r²SCAN+rVV10 predicts that Zr$_{4}$Zn$_{2}$N [No. 227] has a V/N of 17.0 Å³ per atom.
As measured, VTe2 (C2/m) has a volume of 24.47 Å³/atom (diffraction). r²SCAN+rVV10 gives VTe$_{2}$ (vanadium ditelluride) [No. 187] a V/N of 26.0 Å³ per atom.
r²SCAN gives MgPd$_{6}$Ga$_{5}$ [No. 65] a V/N of 14.7 Å³ per atom.
r²SCAN gives ordered ZnTe$_{0.8}$S$_{0.2}$ [No. 82] a V/N of 26.5 Å³ per atom.